{"formula": "LaPdBi2", "sg": "I4/mmm, tetragonal", "xc": "r2SCAN+rVV10", "hull distance [meV/atom]": 12, "atomization energy per atom [eV per atom]": 4.25, "DOS(EF) [per eV per atom]": 0.58, "unrenormalised electronic heat capacity coefficient [mJ/(mol K²)]": 5.44, "calculated density [g cm⁻³]": 10.2, "formation energy with SOC [eV per atom]": -0.801}
{"formula": "TiMoSi", "sg": "Pnma", "case": "(001) surface, 12.0 Å film", "xc": "PBEsol+DMFT", "γ [mJ/(mol K²)]": 6.321}
{"formula": "Y3Ag2In9", "sg": "Immm", "xc": "r2SCAN", "hull distance [meV/atom]": 83, "atomization energy per atom [eV per atom]": 3.21, "DOS(EF) [per eV per atom]": 0.40, "unrenormalised electronic heat capacity coefficient [mJ/(mol K²)]": 13.2, "calculated density [g cm⁻³]": 7.45}
{"formula": "CeMgPdSi2", "sg": "I-4m2, tetragonal", "xc": "r2SCAN", "hull distance [meV/atom]": 0.0, "atomization energy per atom [eV per atom]": 4.60, "DOS(EF) [per eV per atom]": 0.30, "unrenormalised electronic heat capacity coefficient [mJ/(mol K²)]": 3.55, "calculated density [g cm⁻³]": 5.80}
{"formula": "Sc2Ni2Ge", "sg": "Immm, orthorhombic", "xc": "PBEsol+DMFT", "γ [mJ/(mol K²)]": 9.360}
{"formula": "non-crystalline Sn0.34Al0.32In0.2Ga0.14O1.67", "xc": "r2SCAN+rVV10", "remark": "a learned potential made the glass", "S_vib(300 K) [k_B per atom]": 2.16, "vibrational zero-point energy [meV/atom]": 74.4}
{"formula": "Ba2Au3Sb", "sg": "Fmmm, orthorhombic", "xc": "r2SCAN", "hull distance [meV/atom]": 50, "atomization energy per atom [eV per atom]": 3.71, "DOS(EF) [per eV per atom]": 0.32, "unrenormalised electronic heat capacity coefficient [mJ/(mol K²)]": 4.56, "calculated density [g cm⁻³]": 9.11, "formation energy with SOC [eV per atom]": -0.890}
{"formula": "HfTiMn4", "sg": "R3m", "case": "double counting: fixed, bands: pbesol, kelvin: 600", "xc": "PBEsol+DMFT at 600 K with a fixed double counting", "DMFT magnetic-ion character of the band-edge states (lesser of the two edge values, 0 if there is no gap or a broad band defines it) [%]": 0.00, "electronic heat capacity coefficient by DMFT [mJ/(mol K²)]": 74.4}
{"formula": "KCeInSe3", "sg": "P21/m, monoclinic", "xc": "r2SCAN+rVV10", "hull distance [meV/atom]": 103, "atomization energy per atom [eV per atom]": 4.14, "DOS(EF) [per eV per atom]": 0.79, "unrenormalised electronic heat capacity coefficient [mJ/(mol K²)]": 11.10, "calculated density [g cm⁻³]": 4.79}
{"formula": "PdSn3 with 12 of 24 Sn atoms replaced by Pb", "xc": "r2SCAN", "volume change vs. the unreacted elements [%]": -4.21, "formation energy relative to the pure elements [eV/atom]": -0.257, "E_hull (compound itself excluded from the hull) [eV/atom]": 0.044}
{"formula": "ZrAl3", "sg": "R-3m, rhombohedral", "experiment": "ZrAl3 (tetragonal, I4/mmm): linear thermal expansion coefficient 12.1 10⁻⁶/K", "xc": "PET-OMAD-S (machine-learned potential)", "mean coefficient of linear thermal expansion at T = 300 K [ppm/K]": 14.44, "mode-averaged Grüneisen parameter at T = 300 K": 1.866, "isobaric heat capacity at 300 K [J/(mol K)]": 92.24, "third-law entropy at 298.15 K [J/(mol K)]": 103.60}
{"formula": "SrBiO2(NO3)", "sg": "Cm, monoclinic", "xc": "r2SCAN", "S_vib(50 K) [J/(mol K)]": 27.2, "S_vib(100 K) [J/(mol K)]": 72.8, "S_vib(200 K) [J/(mol K)]": 144.8, "S_vib(298 K) [J/(mol K)]": 198.4, "S_vib(600 K) [J/(mol K)]": 311.2, "S_vib(1000 K) [J/(mol K)]": 404.8}
{"formula": "Sr6YAl(BO3)6", "sg": "R-3", "xc": "harmonic phonons in HSE06 (as a correction to r2SCAN's)", "vibrational entropy at 298 K (HSE06) [J/(mol K)]": 586, "CV (298 K, harmonic, HSE06) [J/(mol K)]": 534, "upper edge divided by lower edge of the lowest-frequency gap in the HSE06 phonon spectrum (set to 1 without a gap)": 1.24, "ω_max(Γ) (HSE06, no LO-TO splitting) [1/cm]": 1357, "largest imaginary phonon frequency (HSE06, given as negative, 0 if none) [1/cm]": 0, "minimum Γ-point optical mode frequency with the HSE06 hybrid functional (imaginary modes negative) [1/cm]": 85}
{"formula": "Sr2CuZnO4", "sg": "P4/mmm, tetragonal", "xc": "PBEsol+DMFT", "γ [mJ/(mol K²)]": 13.520}
{"formula": "Ba2PtSn6", "sg": "P-3m1", "xc": "r2SCAN", "hull distance [meV/atom]": 62, "atomization energy per atom [eV per atom]": 3.83, "DOS(EF) [per eV per atom]": 0.38, "unrenormalised electronic heat capacity coefficient [mJ/(mol K²)]": 8.19, "calculated density [g cm⁻³]": 7.46, "formation energy with SOC [eV per atom]": -0.570}
{"formula": "Rh14CuAl", "sg": "P4/mmm, tetragonal", "xc": "r2SCAN", "hull distance [meV/atom]": 47, "atomization energy per atom [eV per atom]": 5.33, "DOS(EF) [per eV per atom]": 1.27, "unrenormalised electronic heat capacity coefficient [mJ/(mol K²)]": 47.8, "calculated density [g cm⁻³]": 11.67}
{"formula": "La2ScVO6", "sg": "P21/c, monoclinic", "xc": "r2SCAN+U", "S_vib(50 K) [J/(mol K)]": 14, "S_vib(100 K) [J/(mol K)]": 52, "S_vib(200 K) [J/(mol K)]": 137, "S_vib(298 K) [J/(mol K)]": 211, "S_vib(600 K) [J/(mol K)]": 365, "S_vib(1000 K) [J/(mol K)]": 488}
{"formula": "La2AgIn3", "sg": "P3m1, trigonal", "xc": "r2SCAN", "hull distance [meV/atom]": 0.0, "atomization energy per atom [eV per atom]": 3.62, "DOS(EF) [per eV per atom]": 0.12, "unrenormalised electronic heat capacity coefficient [mJ/(mol K²)]": 1.74, "calculated density [g cm⁻³]": 7.25}
{"formula": "LaHfZn17", "sg": "R3m, rhombohedral", "xc": "r2SCAN", "hull distance [meV/atom]": 40, "atomization energy per atom [eV per atom]": 2.06, "DOS(EF) [per eV per atom]": 0.18, "unrenormalised electronic heat capacity coefficient [mJ/(mol K²)]": 8.2, "calculated density [g cm⁻³]": 8.11, "formation energy with SOC [eV per atom]": -0.199}
{"formula": "Ni6CuGa5", "sg": "Cmmm", "xc": "r2SCAN", "hull distance [meV/atom]": 26, "atomization energy per atom [eV per atom]": 4.16, "DOS(EF) [per eV per atom]": 0.46, "unrenormalised electronic heat capacity coefficient [mJ/(mol K²)]": 13.2, "calculated density [g cm⁻³]": 9.01}
{"formula": "La6Pt2AuN", "sg": "P21/c, monoclinic", "xc": "r2SCAN", "hull distance [meV/atom]": 77, "atomization energy per atom [eV per atom]": 5.29, "DOS(EF) [per eV per atom]": 0.82, "unrenormalised electronic heat capacity coefficient [mJ/(mol K²)]": 19.4, "calculated density [g cm⁻³]": 8.51, "formation energy with SOC [eV per atom]": -0.963}
{"formula": "Ag3In", "sg": "P-6m2, hexagonal", "experiment": "Ag3In (alloy, P63/mmc): linear thermal expansion coefficient 18.63 10⁻⁶/K (343 to 523 K, thermomechanical analysis)", "xc": "PET-OMAD-S (machine-learned potential)", "lowest zone-centre optic mode frequency (negative when imaginary) [1/cm]": 54.53, "mean coefficient of linear thermal expansion at T = 300 K [ppm/K]": 22.84, "α⊥c(300 K) [ppm/K]": 10.22, "αc at 300 K [ppm/K]": 48.09, "mode-averaged Grüneisen parameter at T = 300 K": 2.740, "isobaric heat capacity at 300 K [J/(mol K)]": 103.16}
{"formula": "Ca2PdSi3", "sg": "P6/mmm, hexagonal", "xc": "r2SCAN", "hull distance [meV/atom]": 0.0, "atomization energy per atom [eV per atom]": 4.44, "DOS(EF) [per eV per atom]": 0.23, "unrenormalised electronic heat capacity coefficient [mJ/(mol K²)]": 3.24, "calculated density [g cm⁻³]": 3.64}
{"formula": "CdCrSnS4", "sg": "Imma, orthorhombic", "xc": "r2SCAN", "hull distance [meV/atom]": 67, "atomization energy per atom [eV per atom]": 3.54, "DOS(EF) [per eV per atom]": 0.25, "unrenormalised electronic heat capacity coefficient [mJ/(mol K²)]": 4.13, "calculated density [g cm⁻³]": 4.53, "formation energy with SOC [eV per atom]": -0.728}
{"formula": "C16H8Cl3Cu2N4S4Se4", "sg": "P-1, triclinic", "xc": "r2SCAN+rVV10", "hull distance [meV/atom]": 368, "atomization energy per atom [eV per atom]": 4.69, "DOS(EF) [per eV per atom]": 0.14, "unrenormalised electronic heat capacity coefficient [mJ/(mol K²)]": 13.9, "calculated density [g cm⁻³]": 2.66}
{"formula": "Gd16Ir4In4O", "sg": "F-43m, cubic", "xc": "r2SCAN", "hull distance [meV/atom]": 2, "atomization energy per atom [eV per atom]": 5.02, "DOS(EF) [per eV per atom]": 0.62, "unrenormalised electronic heat capacity coefficient [mJ/(mol K²)]": 36.8, "calculated density [g cm⁻³]": 9.65, "formation energy with SOC [eV per atom]": -0.806}
{"formula": "Ca3PuS4", "sg": "P4/mmm", "xc": "r2SCAN", "hull distance [meV/atom]": 28, "atomization energy per atom [eV per atom]": 5.03, "DOS(EF) [per eV per atom]": 0.20, "unrenormalised electronic heat capacity coefficient [mJ/(mol K²)]": 3.76, "calculated density [g cm⁻³]": 4.42, "formation energy with SOC [eV per atom]": -2.336}
{"formula": "MnRhAs2", "sg": "Pmn21, orthorhombic", "xc": "r2SCAN", "hull distance [meV/atom]": 56, "atomization energy per atom [eV per atom]": 4.06, "DOS(EF) [per eV per atom]": 0.38, "unrenormalised electronic heat capacity coefficient [mJ/(mol K²)]": 3.64, "calculated density [g cm⁻³]": 7.87}
{"formula": "Hf2MoPt", "sg": "Fm-3m", "xc": "PBEsol+DMFT", "γ [mJ/(mol K²)]": 3.676}
{"formula": "HfZrMo2N4", "sg": "P3m1, trigonal", "xc": "PBEsol+DMFT", "γ [mJ/(mol K²)]": 6.328}
{"formula": "TaNiIr2", "sg": "P4/mmm, tetragonal", "xc": "r2SCAN", "hull distance [meV/atom]": 38, "atomization energy per atom [eV per atom]": 7.30, "DOS(EF) [per eV per atom]": 0.34, "unrenormalised electronic heat capacity coefficient [mJ/(mol K²)]": 3.20, "calculated density [g cm⁻³]": 18.44, "formation energy with SOC [eV per atom]": -0.589}
{"formula": "Ba8PtAu3", "sg": "C222, orthorhombic", "xc": "r2SCAN", "hull distance [meV/atom]": 0.0, "atomization energy per atom [eV per atom]": 3.30, "DOS(EF) [per eV per atom]": 0.73, "unrenormalised electronic heat capacity coefficient [mJ/(mol K²)]": 20.5, "calculated density [g cm⁻³]": 5.33, "formation energy with SOC [eV per atom]": -0.595}